DFT results

| crystal | space group | case | method | remark | result | experiment |
|---|---|---|---|---|---|---|
| BaSi | #63 | - | PBEsol | doubtful | electron-phonon coupling constant λ 0.211; electrons' mean free path at 300 K 8.468 nm | - |
| L12 LuAl3 | Pm-3m | - | PBEsol | - | electron-phonon coupling constant λ 0.248; electrons' mean free path at 300 K 18.74 nm | - |
| Ni₂GeSi | #25 | - | r2SCAN | - | electron-phonon coupling constant λ 0.228; electrons' mean free path at 300 K 13.57 nm | - |
| fcc Cu | - | - | PBEsol | - | electron-phonon coupling constant λ 0.118; electrons' mean free path at 300 K 40.29 nm | electron–phonon coupling constant = 0.13 (tunnelling) |
| rock salt HfN | - | -2.4% (110) biaxial strain | PBEsol | - | electron-phonon coupling constant λ 0.678; electrons' mean free path at 300 K 6.735 nm | - |
| CrB-type CaSi | Cmcm | - | PBEsol | - | electron-phonon coupling constant λ 0.257; electrons' mean free path at 300 K 8.559 nm | - |
| L12 Ni₃Ge | - | 8 GPa | PBEsol | doubtful | electron-phonon coupling constant λ 0.096; electrons' mean free path at 300 K 12.54 nm | - |
| YB₆ | #221 | 2.5 GPa | r2SCAN | doubtful | electron-phonon coupling constant λ 1.243; electrons' mean free path at 300 K 3.257 nm | YB6 (hexaboride, Pm-3m) at ambient pressure: electron–phonon coupling constant = 0.9 (single crystal, tunnelling, tunneling spectroscopy) |
| cubic LaH₂ | - | - | r2SCAN | - | electron-phonon coupling constant λ 0.260; electrons' mean free path at 300 K 8.116 nm | - |
| fluorite-type PtSn₂ | - | - | PBEsol | doubtful | electron-phonon coupling constant λ 0.340 | - |
| rock-salt TiC | Fm-3m | at 6 GPa | r2SCAN | - | electron-phonon coupling constant λ 0.196; electrons' mean free path at 300 K 25.59 nm | - |
| hexagonal TaB₂ | - | under uniaxial strain of -2.4% in the [112̄0] direction | PBEsol | - | electron-phonon coupling constant λ 0.847; electrons' mean free path at 300 K 6.623 nm | - |